Simulation summary

| crystal | space group | system | method | remark | result | experiment |
|---|---|---|---|---|---|---|
| KTl₂PdCl₅ | P4/mmm | transition: Néel | PBE force theorem, Monte Carlo | - | Néel temperature by the force theorem 81 K | - |
| CrB-type vanadium monoboride | - | - | BLYP | - | volume 9.4 Å³ per atom | volume 9.43 Å³/atom (diffraction) |
| Th₂Pb | P6₃/mmc | - | r2SCAN | - | volume 31.0 Å³ per atom | - |
| YB₁₂ (yttrium dodecaboride) | Fm3̄m | wavelength: 633, thickness: 10 | r2SCAN | - | least plasma energy over polarisations 5.36 eV; width of the clear window above the lowest plasmon 0.00 eV; reflectance at 633 nm 29 %; plasmonic quality −ε1/ε2 at 633 nm 0.00; lightness L* 64; redness a* -2 | - |
| Li₂RuN | P6/mmm | - | PBE | - | energy of formation -0.12 eV per atom | - |
| MgCdZnS3 | P3m1 | - | PET-OMAD-S (machine-learned potential) | - | lowest optical phonon at the zone centre (negative if imaginary) 41.60 cm⁻¹; mean lattice thermal conductivity at 300 K 8.896 W/(m K); lattice thermal conductivity across the c axis at 300 K 10.22 W/(m K); lattice thermal conductivity along the c axis at 300 K 6.254 W/(m K); mean lattice thermal conductivity at 300 K with a single isotope of each element 9.223 W/(m K) | - |
| Cu (copper) | - | +1.5% (001) biaxial strain | PBEsol | - | resistivity at 300 K 1.7 μΩ cm | unstrained Cu (fcc, Fm-3m): resistivity 1.7 μΩ cm (bulk) |
| HfIr₂Sn₂Sb | P3m1 | - | r2SCAN | - | net moment 0.00 μB per atom | - |
| ilmenite sodium metaantimonate | R3̄ | +1% (0001) biaxial strain | PBEsol | - | static permittivity 8.0 | - |
| Rb2BaW2O8 | R-3m | - | r2SCAN | - | theoretical band gap 5.55 eV | - |
| NbSbF(112̄0) surface | R3m | 7.6 Å thick | PBEsol | - | mean distance to the nearest neighbour 2.341 Å; distance between the film's outermost nuclei 7.938 Å; shortest distance between two atoms 2.048 Å | - |
| MgVO₃ | Cmcm | kelvin: 600 | PBEsol+DMFT on the frontier bands at 600 K, paramagnetic | - | paramagnet's gap by DMFT on the frontier bands 3.9 eV; paramagnet's lasting local moment along one axis by DMFT on the frontier bands 1 μB; instantaneous local moment along one axis by DMFT on the frontier bands 1 μB | - |
| NbTaN2 | P-3m1 | - | PBEsol | - | elastic Debye temperature 629.7 K | - |
| YSbO₄ | P2/c | - | LDA | - | density 6.31 g/cm³ | - |
| tetragonal zirconium(II) hydride | - | - | PBEsol | - | volume 8.9 Å³ per atom | volume 9.09 Å³/atom (diffraction) |
| LiTi2O4 | Imm2 | wavelength: 633, thickness: 200 | PBEsol, for the best-conducting or the mean polarisation | - | energy of the lowest plasmon for the best-conducting or the mean polarisation 2.04 eV | - |
| GaZnInO₄ | R3m | fixed GaCdInO₄ cell | SevenNet-0 (machine-learned potential) | - | lowest optical phonon at the zone centre (negative if imaginary) 81.92 cm⁻¹ | - |
| Tl2IBr | Pmma | - | HSE06 | - | theoretical least direct gap 2.45 eV | - |
| rock-salt lithium chloride | - | - | PBEsol | - | bulk modulus 35 GPa | bulk modulus 29.8 GPa (rocksalt, 293 K) |
| AcRu₃Si₂ | P6/mmm | - | r2SCAN | - | volume 17.1 Å³ per atom | - |
| GdAgF4 | I41/amd | - | r2SCAN | the magnetic order is undecided | largest atomic moment 6.88 μB; magnetisation 0.93 T; lead of parallel spins over the best other order 0.0 meV per magnetic atom | - |
| Sr₂MgMoN₄ | I4̄ | - | r2SCAN | - | theoretical band gap 2.68 eV | - |
| hcp rhenium | - | -1.2% (0001) biaxial strain | PET-MAD-S 1.6 (machine-learned potential) | - | lowest optical phonon at the zone centre (negative if imaginary) 116.4 cm⁻¹ | - |
| Os₃Au/Ru(0001) under −1% strain at 150 °C and 100 Pa | - | - | PBE | counted from water less hydrogen | energy of adsorbed O -0.21 eV | - |